With r2SCAN+U, we obtain for CuGeO3 [R-3, No. 148] a modulus of elasticity in shear of 25 GPa and a Young's modulus of 69 GPa.

Calculations on olivine-type Mg2SiS4 with HSE06 yield a calculated bandgap energy of 4.0 eV.

Calculations on Ac2IF5 [Immm, No. 71] with r2SCAN yield an average Ac Bader charge of 2.46 e, an average I Bader charge of -0.72 e and an average F Bader charge of -0.84 e.

With r2SCAN, we obtain for SnSi6C [Pm, No. 6] a nearest-neighbor distance averaged over Si atoms of 2.148 angstrom.

Calculations on Ag6ZrF12 (silver zirconium fluoride) [R-3, No. 148] with HSE06 yield a calculated bandgap energy of 0.0 eV.

Calculations on SrS2 [I4/mcm] with HSE06 yield a calculated E_g (direct) of 3.04 eV and a calculated band gap including spin-orbit coupling of 2.35 eV. When SrS2 (C2/c) is measured, the band gap is 2.47 eV (nanostructure, diffuse reflectance).

Calculations on the Mg-S pair (Mg_Si–S_O) in α-quartz SiO2 with HSE06 (remark: the host may rearrange around Mg_Si(0)) yield a binding energy (neutral defects, positive means attraction) of 4.00 eV.

Calculations on KIrHF6 [P1, No. 1] with r2SCAN yield a potassium electric field gradient (V_zz) of -1.78 ×10²¹ V/m², an EFG asymmetry (K) of 0.54, a K quadrupolar coupling constant C_Q (absolute value) of 2.60 MHz, a highest K NQR frequency of 1.36 MHz, a hydrogen electric field gradient (V_zz) of 0.83 ×10²¹ V/m² and an EFG asymmetry (H) of 0.37.